When La₂STe₂ [P3̄m1] is calculated with AM05, the theoretical smallest direct gap is 1.498 eV.
When a sheet of BP [P-6m2] (1 layer) is calculated with optB86b-vdW, the cleavage energy Ecl is 0.38 J m⁻².
When diamond cubic Sn ((001)-plane biaxial strain: +3%) is calculated with GFN1-xTB (tight binding), the minimum optical phonon frequency ω_min at the Γ point (imaginary modes negative) is 202.0 cm-1.
When LaNi₁₀Sr [P6/mmm] is calculated with r2SCAN, the ρ is 8.02 g/cm³, the E_hull (compound itself excluded from the hull) is 19 meV atom⁻¹, the cohesive energy per atom is 4.46 eV atom⁻¹ and the N(EF) is 0.74 per eV per atom.
We ran G0W0 with the Bethe-Salpeter equation (from r2SCAN) on Ba₄Cl₂Se₃ [R3̄m] and found that its lowest direct exciton energy (G0W0+BSE) is 3.88 eV and its theoretical Eb of the optical-gap exciton is 0.51 eV.
When CN₄Th₂ [P1̄] is calculated with r2SCAN+rVV10, the K0 is 131 GPa.
When Te₅Y [P4/nmm] is calculated with r2SCAN+rVV10, the ρ is 6.44 g/cm³, the cohesive energy per atom is 3.48 eV atom⁻¹ and the N(EF) is 0.38 per eV per atom.
We ran PBE on the (100) facet of NaCl-type GeTh and found that its electron work function is 3.91 eV.
When LaPbPd₆ [Fm3̄m] is calculated with r2SCAN, the average volume per atom is 17.6 Å^3/atom.
We ran r2SCAN on CsCuF₄ [I4/mcm] and found that its maximum local magnetic moment is 1.07 Bohr magnetons, its volume magnetization μ0M is 0.00 T and its magnetic energy difference ΔE = E_other − EFM (lowest-energy other order) is -275 meV per magnetic atom.
We ran a calculation of effective masses (r2SCAN on HSE06's structure, without spin-orbit coupling) on antifluorite K2O [Fm-3m] and found that its mean hole effective mass mh* is 5.71 m0, its electron effective mass for density of states calculations is 0.42 m0, its smallest principal value of the conduction-band effective mass tensor is 0.42 m0, its m*e along the heaviest axis is 0.42 m0, its energy separation to the next conduction band at the CBM is 3.76 eV and its hole density-of-states effective mass is 23.13 m0.
When KLuSe₂ [I4₁/amd] (treated as non-magnetic) is calculated with r2SCAN, the ρ is 5.66 g/cm³ and the cohesive energy per atom is 4.36 eV atom⁻¹.
When CaPd₂Sb [Fm3̄m] is calculated with PBE, the ρ is 7.93 g/cm³, the cohesive energy per atom is 3.70 eV atom⁻¹ and the N(EF) is 0.46 per eV per atom.
Experimentally, InF3 (R-3c) has a band gap of 8.2 eV. We ran HSE06@PBE on InF3 [R-3c] and found that its theoretical smallest direct gap is 6.300 eV.
When C₃HfNbTa [P3m1] is calculated with PBEsol, the average volume per atom is 11.4 Å^3/atom.
When BeHN [P6/m] is calculated with r2SCAN+rVV10, the ρ is 1.93 g/cm³, the E_hull (compound itself excluded from the hull) is 97 meV atom⁻¹ and the cohesive energy per atom is 4.47 eV atom⁻¹.
We ran r2SCAN+rVV10 on Br₆Cu₂Te [R3̄] and found that its electron effective mass for density of states calculations is 1.82 m0, its smallest principal value of the conduction-band effective mass tensor is 0.61 m0, its m*e along the heaviest axis is 6.92 m0, its energy separation to the next conduction band at the CBM is 0.38 eV, its hole density-of-states effective mass is 13.16 m0 and its hole effective mass in the lightest direction is 3.35 m0.
We ran r2SCAN on B₂Hf₂Zn [P6̄m2] and found that its average volume per atom is 13.8 Å^3/atom.
We ran PBE on Al₃NP₂ [Imm2] and found that its electron effective mass is 0.35 m0.
When phenakite-type LiO₄PZn is calculated with r2SCAN, the magnetic moment is 0.00 μB/atom.
As measured, AuTi (P4/nmm) has a = 3.335, c = 6.028 Å. We ran PBEsol on B11 AuTi [P4/nmm] and found that its ρ is 12.40 g/cm³, its mean nearest-neighbour (NN) spacing is 2.701 Å, its unit-cell parameter a is 3.303 Å, its unit-cell edge length c is 6.012 Å and its mean Au-site bond distance (CN = 12) is 2.909 Å.
We ran PBEsol on AsGaIn₃PSb₂ [Pmm2] and found that its minimum optical phonon frequency ω_min at the Γ point (imaginary modes negative) is 38.49 cm-1.
We ran r2SCAN on CaCuF₆Rb₂ [P4/mmm] and found that its theoretical energy band gap is 0.64 eV.
We ran r2SCAN+U on RbFe2F7 [I4/mmm] and found that its ρ is 4.36 g/cm³.